{"formula": "ordered Li3Ta0.5Nb0.5S4", "sg": "No. 216", "xc": "r2SCAN", "net magnetic moment μ [μB per atom]": 0.00}
{"formula": "GaP", "case": "(001) biaxial strain, ε = -1.2%", "lab value": "unstrained GaP (F-43m): volume 20.24 Å³/atom (diffraction)", "xc": "PBE+D3(BJ)", "mean atomic volume [Å³ per atom]": 20.3}
{"formula": "HfNbC2", "sg": "No. 187", "xc": "PET-OMAD-S (machine-learned potential)", "formation energy per atom [eV atom⁻¹]": -0.22}
{"formula": "beta-cristobalite SiO2", "sg": "No. 122", "case": "8 GPa", "lab value": "SiO2 (amorphous): electron mass 0.5 m_e (film, tunnelling effective mass, thermally grown thin oxide, Fowler-Nordheim tunnelling)", "xc": "mBJ", "electron effective mass m* [m₀]": 0.57}
{"formula": "ZrP2O6", "sg": "No. 148", "xc": "r²SCAN, harmonic", "min ω_opt(Γ) (r2SCAN, < 0 if imaginary) [cm⁻¹]": 74, "highest Γ-point phonon frequency without LO-TO splitting (r2SCAN) [cm⁻¹]": 1144, "ω_min at cell-doubling q-points (r2SCAN, negative if imaginary) [cm⁻¹]": 67, "r²SCAN minimum phonon frequency (negative if imaginary, otherwise set to 0) [cm⁻¹]": 0, "highest r2SCAN phonon frequency [cm⁻¹]": 1250, "average phonon frequency (r2SCAN) [cm⁻¹]": 483}
{"formula": "MoAlSi", "sg": "No. 153", "xc": "PET-MAD-S 1.6 (machine-learned potential)", "mean atomic volume [Å³ per atom]": 14.1}
{"formula": "Ti2O3", "sg": "No. 164", "lab value": "Ti2O3 (R-3c): highest zone-centre phonon 567 cm⁻¹ (298 K, Eg mode, Raman)", "xc": "PBEsol", "remark": "without LO-TO splitting", "highest phonon wavenumber at q = 0 (without LO–TO splitting) [cm⁻¹]": 564}
{"formula": "Zr2Cu2Be15", "sg": "No. 166", "xc": "r2SCAN", "formation energy per atom [eV atom⁻¹]": -0.25}
{"formula": "NiCoS4", "sg": "No. 14", "xc": "PBE", "formation energy per atom [eV atom⁻¹]": -0.30}
{"formula": "perovskite SrFeO3", "lab value": "ordered moment 2.7 μB (perovskite, for Fe, 77 K, helical spin structure), saturation moment per atom 0.7 μB (in a saturating field, 4 K, pulsed-field magnetization along [111])", "xc": "r²SCANh", "largest atom-resolved magnetic moment [μB]": 3.41, "volume magnetization μ0M [T]": 0.83, "min(E_non-FM) − EFM [meV per magnetic atom]": 92}
{"formula": "ordered Zn0.5Hg0.5Se0.5Te0.5", "sg": "No. 160", "xc": "Stillinger-Weber (force field)", "wavenumber of the lowest-lying optical phonon at the Brillouin zone centre (negative if imaginary) [cm⁻¹]": 57.66}
{"formula": "Bi6TeO12", "sg": "No. 148", "case": "temperature: 300", "xc": "Boltzmann equation in PET-MAD, on a structure that the potential relaxed and DFT didn't", "Λ50 at 300 K (phonon BTE, MLIP) [nm]": 20.8}
{"formula": "L11 PtCu", "xc": "PBE", "wavenumber of the lowest-lying optical phonon at the Brillouin zone centre (negative if imaginary) [cm⁻¹]": 100.7}
{"formula": "BiHgO2Cl", "sg": "Cmcm", "xc": "r²SCAN+rVV10", "density ρ [g/cm3]": 8.81, "energy relative to competing phases [meV atom⁻¹]": 95, "atomization energy per atom [eV atom⁻¹]": 3.05}
{"formula": "MnH2CPO6", "sg": "No. 12", "xc": "r²SCAN+U", "largest atom-resolved magnetic moment [μB]": 4.28, "volume magnetization μ0M [T]": 0.00, "min(E_non-FM) − EFM [meV per magnetic atom]": -3}
{"formula": "antiperovskite ZnCNi3", "xc": "AM05", "mean atomic volume [Å³ per atom]": 10.3}
{"formula": "ordered Ba0.5Ca0.5Mg2Bi2", "sg": "No. 10", "xc": "r²SCAN, of the electrons alone", "RI": 3.275, "birefringence Δn": 0.025}
{"formula": "Ba2PtTe", "sg": "No. 166", "xc": "r²SCAN+rVV10", "remark": "without LO-TO splitting", "highest phonon wavenumber at q = 0 (without LO–TO splitting) [cm⁻¹]": 119}
{"formula": "CuBaAs", "sg": "No. 187", "xc": "PBEsol", "calculated electronic band gap [eV]": 0.00}
{"formula": "InAlSe2", "sg": "R3m", "xc": "r²SCAN+rVV10", "density ρ [g/cm3]": 4.61, "energy relative to competing phases [meV atom⁻¹]": 116, "atomization energy per atom [eV atom⁻¹]": 3.67}
{"formula": "HInO2", "sg": "No. 31", "xc": "PBEsol", "Debye temperature from elastic wave velocities [K]": 507.1}
{"formula": "BaNi2P2", "sg": "No. 139", "xc": "PBE", "DOS near EF (about ±0.2 eV) [states/eV per atom]": 0.743}
{"formula": "Ca5Lu3Ni4", "sg": "No. 25", "xc": "r2SCAN", "mean atomic volume [Å³ per atom]": 26.9}
{"formula": "wurtzite BP", "case": "(0001) biaxial strain, ε = +2%", "lab value": "unstrained BP (F-43m): volume 11.68 Å³/atom (diffraction)", "xc": "GFN1-xTB (tight binding)", "mean atomic volume [Å³ per atom]": 12.4}
{"formula": "Tb2Re2C3", "sg": "No. 12", "xc": "PET-OMat, quasi-harmonic to first order, on a structure that the potential relaxed and DFT didn't", "mean linear thermal expansivity at 300 K calculated with a machine-learned force field (MLFF) [10⁻⁶/K]": 6.3, "average linear CTE (300–1000 K, MLIP) [10⁻⁶/K]": 7.2, "mean Grüneisen constant at 300 K using a machine-learned force field": 1.31, "(∂P/∂T)_V at 300 K from a machine-learned interatomic potential [MPa/K]": 2.94}
{"formula": "NaGa2H7", "sg": "R-3", "xc": "r2SCAN", "compression modulus [GPa]": 7}
{"formula": "ordered Na0.5Li0.5BaSb", "sg": "No. 51", "xc": "r²SCAN+rVV10", "density ρ [g/cm3]": 4.57, "energy relative to competing phases [meV atom⁻¹]": 30, "atomization energy per atom [eV atom⁻¹]": 3.21}
{"formula": "LaYO2Te", "sg": "P4/nmm", "xc": "r²SCAN+rVV10", "mean atomic volume [Å³ per atom]": 20.5}
{"formula": "Au2P3", "sg": "No. 12", "case": "C_P (3-fold site), 1 out of 18", "xc": "PBEsol", "substitutional energy [eV]": 1.69}
{"formula": "Ag5Pb2O6", "sg": "No. 2", "lab value": "Ag5Pb2O6 (P-31m): volume 15.03 Å³/atom (diffraction)", "xc": "r2SCAN", "mean atomic volume [Å³ per atom]": 15.9}
{"formula": "Pb2SnF6", "sg": "Cmcm", "xc": "r²SCAN+rVV10", "total (electronic + ionic) dielectric constant": 19.6}
{"formula": "Rb2LiAgPo2", "sg": "No. 115", "xc": "r²SCAN+rVV10", "formation energy per atom [eV atom⁻¹]": -0.84}